As measured, NbN (NaCl type, Fm-3m) has a cohesive energy of 7.405 eV per atom. As measured, NbN (cubic, Fm-3m) has a density of 8.47 g/cm³ (298 K).
Q: What does r2SCAN give for NbN (niobium nitride) (space group #109)?
A: The calculated density is 8.17 g/cm3, the decomposition energy ΔEd (compound minus competing phases) is 40 meV atom⁻¹ and the atomization energy per atom is 6.91 eV per atom.

When Ag (P63/mmc) is measured, the volume is 17.81 Å³/atom (diffraction).
Task: estimate the PBE result for hcp silver (space group #194) (hcp (A3) input geometry).
Answer: atomic volume 18 Å³/atom

As measured, MgAu (Pm-3m) has a = 3.259 Å (CsCl type).
Task: estimate the PBEsol result for B2 MgAu (space group #221).
Answer: a-axis lattice constant 3.259 angstrom, calculated density 10.62 g/cm3 and average nearest-neighbor distance 2.822 angstrom

Task: estimate the an optimally tuned hybrid (PBE-based) result for LiAl(CO3)2 (space group #148).
Answer: offset of the lowest direct gap above the band gap, calculated with the optimally tuned hybrid 0.56 eV, optimally tuned αSR 36.2 % and Wannier spread Ω of the orbital used for tuning 1.63 Å²

Q: What does r2SCAN give for RuRh3As12 (space group R-3)?
A: The atomic volume is 19 Å³/atom.

Q: What does r2SCAN give for TiAgIr2 (space group P4/mmm)?
A: The Debye temperature from elastic wave velocities is 369.7 K.

Task: estimate the PBEsol result for BeMoO4 (beryllium molybdate) (space group #82).
Answer: minimum optical phonon frequency ω_min at the Γ point (imaginary modes negative) 20.81 cm^-1

In the lab, AgGaTe2 (I-42d) shows a volume of 29.51 Å³/atom (diffraction).
Q: What does HSE06 give for AgGaTe2 (silver gallium telluride) (space group #115)?
A: The atomic volume is 31 Å³/atom.

Q: What does r2SCAN give for Er3Au (space group #86) (remark: 4f moments left out; the magnetic order is undecided)?
A: The net magnetic moment μ is 0.1 Bohr magnetons per atom.

Q: What does PBEsol give for the (0 1 0) surface plane of WGeSi (space group #63) (12.1 Å thick film)?
A: The electron work function is 4.4 eV.

Task: estimate the r2SCAN result for MnFeGe (space group #62).
Answer: calculated density 7.62 g/cm3, decomposition energy ΔEd (compound minus competing phases) -11 meV atom⁻¹, atomization energy per atom 4.08 eV per atom and density of states at the Fermi level 0.31 per eV per atom

Q: What does r2SCAN+D4 give for (SCl2F)(AsF6) (space group #4)?
A: The calculated density is 2.84 g/cm3 and the decomposition energy ΔEd (compound minus competing phases) is 18 meV atom⁻¹.

Q: What does PET-OMAD, quasi-harmonic to first order, on a structure that the potential relaxed and DFT didn't give for CaPd (space group #221)?
A: The mean linear thermal expansivity at 300 K calculated with a machine-learned force field (MLFF) is 18.7 ppm/K, the MLIP-predicted mode-averaged Gruneisen parameter at T = 300 K is 1.73, the (∂P/∂T)_V at 300 K from a machine-learned interatomic potential is 3.30 MPa/K, the a-axis CTE at 300 K (MLIP) is 18.7 ppm/K, the αb (300 K, MLIP) is 18.7 ppm/K and the thermal expansion coefficient along the c axis at 300 K from a machine-learned potential is 18.7 ppm/K.

Experiment gives TiH2 (I4/mmm) a bulk modulus of 142 GPa (powder, synchrotron X-ray diffraction to 90 GPa).
Task: estimate the PBEsol result for ε-titanium hydride.
Answer: incompressibility 151 GPa

Task: estimate the PBE result for K2ZrSe3 (space group #15).
Answer: net magnetic moment μ 0.0 Bohr magnetons per atom

Q: What does r2SCAN+U give for KScTi2O6 (space group Pc)?
A: The net magnetic moment μ is 0.0 Bohr magnetons per atom.

Q: What does PBE give for Eu2HfZrO6 (space group #87)?
A: The atomic volume is 14 Å³/atom.

Task: estimate the a learned potential, quasi-harmonic to first order, on a structure that the potential relaxed and DFT didn't result for KTlMg2F6 (space group Fm-3m).
Answer: mean linear thermal expansivity at 300 K calculated with a machine-learned force field (MLFF) 18.1 ppm/K, MLIP-predicted mode-averaged Gruneisen parameter at T = 300 K 1.51, (∂P/∂T)_V at 300 K from a machine-learned interatomic potential 4.19 MPa/K, a-axis CTE at 300 K (MLIP) 18.1 ppm/K, αb (300 K, MLIP) 18.1 ppm/K and thermal expansion coefficient along the c axis at 300 K from a machine-learned potential 18.1 ppm/K

Q: What does SCAN give for InAl3P4 (space group #121) (remark: doubtful: it includes the strain energy of another functional's geometry)?
A: The formation energy is -0.7 eV per atom.

Task: estimate the HSE06 result for YNi2ScO6 (space group #146).
Answer: atomic volume 11 Å³/atom

Task: estimate the r2SCAN result for Eu2Ni3Sb4 (space group #115).
Answer: calculated density 8.01 g/cm3, decomposition energy ΔEd (compound minus competing phases) 16 meV atom⁻¹, atomization energy per atom 3.81 eV per atom and density of states at the Fermi level 0.60 per eV per atom

Q: What does PBE give for GdHO (gadolinium oxyhydride) (space group #216)?
A: The largest local moment is 6.79 Bohr magnetons, the magnetic polarization J is 0.00 T and the energy change from FM to the most stable non-FM ordering is -10 meV per magnetic atom.

Measurements on CdS (P63mc) find a volume of 25.12 Å³/atom (diffraction).
Task: estimate the AM05 result for wurtzite cadmium sulfide (space group #186).
Answer: atomic volume 25 Å³/atom

Task: estimate the r2SCAN+rVV10 result for Cs3Se2S (space group #189).
Answer: calculated density 3.91 g/cm3, decomposition energy ΔEd (compound minus competing phases) 21 meV atom⁻¹ and atomization energy per atom 2.95 eV per atom

Task: estimate the r2SCAN result for delafossite CuScO2 (space group R-3m) (remark: doubtful).
Answer: harmonic mean of the directional hole effective masses 0.996 m_0

Task: estimate the PBEsol result for TiSiC2 (space group #115).
Answer: minimum optical phonon frequency ω_min at the Γ point (imaginary modes negative) 256.0 cm^-1

Task: estimate the an optimally tuned hybrid (PBE-based) result for RbTl3Br4 (space group #221).
Answer: optimally tuned αSR 43.8 % and Wannier spread Ω of the orbital used for tuning 3.53 Å²

Task: estimate the PBEsol result for L12 ZrIr3 (space group #221).
Answer: average DOS within approximately ±0.2 eV of the Fermi level 0.690 states/eV per atom, mean Fermi speed 5.189 10⁵ m/s, G_VRH 167.7 GPa, E_VRH 424.0 GPa, elastic stiffness constant C11 448.1 GPa and elastic stiffness constant C12 225.8 GPa

Q: What does r2SCAN+U give for KMnSn3O8 (space group #8)?
A: The atomic volume is 13 Å³/atom.

Q: What does PBEsol give for LiBeP (space group #129)?
A: The elastic stiffness constant C33 is 117.0 GPa, the elastic stiffness constant C44 is 42.65 GPa, the polycrystalline Poisson's ratio ν (Hill average) is 0.215, the polycrystalline longitudinal sound velocity is 7.845 km/s, the shear sound speed (polycrystalline) is 4.726 km/s and the Debye temperature from elastic wave velocities is 665.9 K.

Experiment gives SrNbO3 (Pnma) a volume of 13.07 Å³/atom (diffraction).
Task: estimate the SevenNet-0 (machine-learned potential) result for cubic perovskite SrNbO3 (space group #221).
Answer: atomic volume 14 Å³/atom

Measurements on BP (zincblende, F-43m) at ambient pressure find an electron mass of 0.67 m_e (300 K).
Task: estimate the GFN1-xTB (tight binding) result for zinc-blende boron phosphide (P = 6 GPa).
Answer: me* 0.51 m_0